Simulation summary

When yttrium nickel borocarbide (YNi2B2C) (space group I4/mmm, no. 139) (-3% biaxial strain in the (001) plane) is calculated with PBEsol, the ρ(300 K) is 31 μΩ cm. In the lab, unstrained YNi2B2C (I4/mmm) shows a resistivity of 36 μΩ cm (single crystal, 300 K).
When tetragonal GeP (space group I4mm) is calculated with r²SCAN, the theoretical energy band gap is 0.0 eV. In the lab, GeP (C2/m) shows a band gap of 0.9 eV.
We ran r2SCAN+U on TlCoF6 (space group P-1, no. 2) and found that its theoretical direct band gap is 2.34 eV.
When AlVF6 (space group R-3, no. 148) is calculated with r2SCAN+U, the G-modulus is 49.9 GPa and the Young's modulus of elasticity is 103 GPa.